Computed values

Crystal; Space group; System; Method; Remark; Result; expt.
Cd2Hg2ZnTe5; R3m, #160; -; r2SCAN; -; "lattice constant a 4.579 Å; lattice constant c 56.16 Å; density 6.495 g/cm³; mean distance to the nearest neighbour 2.782 Å"; -
Fe3Si; Fm-3m; -; revPBE; -; lattice constant a 5.635 Å; a = 5.64 Å
tetragonal BaTiO3; P4mm; -; HSE06; -; "lattice constant a 3.949 Å; lattice constant c 4.144 Å"; a = 4, c = 4.03 Å (tetragonal perovskite (E2_1))
CaAuP; P6_3/mmc, #194; substitutional tin impurity at the phosphorus site, 1 in 8; r2SCAN; -; "lattice constant a 4.289 Å; lattice constant c 8.090 Å; mean distance from the doped site to its 3 nearest neighbours 2.623 Å; change in volume per atom 3.026 %"; -
NaLiZnO2; P3m1, #156; -; r2SCAN; -; "lattice constant a 3.271 Å; lattice constant c 5.774 Å"; -
beta-NbPt3; -; -; BLYP; -; "lattice constant a 5.017 Å; lattice constant b 5.700 Å; lattice constant c 9.563 Å; cell angle β 100.66 degrees"; b = 5.537 Å (on the paper's own axes)
rock-salt PbTe; Fm-3m; Sn substituting for Te, 1 in 16; r2SCAN; -; "lattice constant a 6.518 Å; mean distance from the doped site to its 6 nearest neighbours 3.223 Å; change in volume per atom -0.833 %"; -
Ga3BP4; I-42m, #121; -; r2SCAN; -; "lattice constant a 5.226 Å; lattice constant c 20.81 Å; density 4.020 g/cm³; mean distance to the nearest neighbour 2.148 Å; shortest distance from P to its first shell of neighbours 2.021 Å; longest distance from P to its first shell of neighbours 2.045 Å"; -
wurtzite zinc telluride; P6_3mc, #186; -; r2SCAN; -; "lattice constant a 4.313 Å; lattice constant c 7.097 Å; density 5.606 g/cm³; mean distance to the nearest neighbour 2.646 Å; shortest distance from Zn to its first shell of neighbours 2.646 Å; longest distance from Zn to its first shell of neighbours 2.652 Å"; "a = 4.31, c = 7.09 Å (hexagonal high-temperature form, high-temperature form, above 430 C); ZnTe (sphalerite, F-43m): density 5645 kg/m³"
Ca2AuN; R3m, #160; -; r2SCAN; -; "lattice constant a 3.631 Å; lattice constant c 21.26 Å; density 5.976 g/cm³; mean distance to the nearest neighbour 2.602 Å"; -
YPSe; Cm, #8; substitutional sulfur impurity at the phosphorus site (site 1 of 2), 1 in 10; r2SCAN; -; "lattice constant a 5.542 Å; lattice constant b 17.28 Å; lattice constant c 3.852 Å; mean distance from the doped site to its 2 nearest neighbours 2.517 Å; change in volume per atom 1.761 %"; -
kesterite-type copper zinc tin sulphide; -; substitutional titanium impurity at the zinc site, 1 in 5; r2SCAN; -; "lattice constant a 5.411 Å; lattice constant c 10.94 Å; mean distance from the doped site to its 4 nearest neighbours 2.318 Å; change in volume per atom 1.008 %"; -
K2ThCu2S4; C2/m; -; r2SCAN; -; "lattice constant a 14.53 Å; lattice constant b 4.013 Å; lattice constant c 7.617 Å; density 4.505 g/cm³; mean distance to the nearest neighbour 2.594 Å; β of the conventional cell 110.2 °"; a = 14.522, b = 4.026, c = 7.566 Å (on the paper's own axes)
PtPdSe4; P21/c; +3% biaxial strain in the (001) plane; r2SCAN+rVV10; -; "lattice constant a 5.907 Å; lattice constant b 6.051 Å; lattice constant c 7.595 Å; density 7.555 g/cm³; mean distance to the nearest neighbour 2.440 Å; shortest distance from Pd to its first shell of neighbours 2.483 Å"; -
orthorhombic silicon(IV) selenide; Ibam, #72; -; BLYP; it relaxed far from the starting structure; "lattice constant a 11.072 Å; lattice constant b 18.840 Å; lattice constant c 6.067 Å"; a = 5.76, b = 6.03, c = 9.76 Å (diffraction, on the paper's own axes)
CsVCl6; F-43m, #216; -; HSE06; -; "lattice constant a 10.43 Å; density 2.322 g/cm³; mean distance to the nearest neighbour 2.430 Å; shortest distance between two atoms 2.248 Å"; -